DFT results

Task: estimate the DFT-r2SCAN result for RbAuS (Cmcm).
Answer: density ρ 5.750 g/cm³, average nearest-neighbor distance ⟨d<sub>NN</sub>⟩ 2.670 Å, a 6.648 Å, cell length b 8.149 Å, c-axis lattice parameter 6.706 Å and average of the 13 shortest interatomic distances from the Rb site 3.678 Å
When it is measured, a = 6.639, b = 8.119, c = 6.596 Å (diffraction, on the paper's own axes).

Q: What does r²SCAN+rVV10 give for CsGa2Al2Sb3Te2 (P-4m2)?
A: The density ρ is 4.95 g/cm³, the E<sub>compound</sub> − E<sub>competing</sub> phases is 26 meV atom⁻¹ and the atomisation energy per atom is 3.28 eV atom⁻¹.

Q: What does r²SCAN+rVV10 give for BiTa<sub>2</sub>S<sub>7</sub> (P-1)?
A: The density ρ is 6.47 g/cm³, the E<sub>compound</sub> − E<sub>competing</sub> phases is 38 meV atom⁻¹ and the atomisation energy per atom is 4.91 eV atom⁻¹.

Task: estimate the optB86b-vdW result for AgBiO<sub>2</sub> (Pca2<sub>1</sub>).
Answer: density ρ 8.85 g/cm³ and E<sub>compound</sub> − E<sub>competing</sub> phases 31 meV atom⁻¹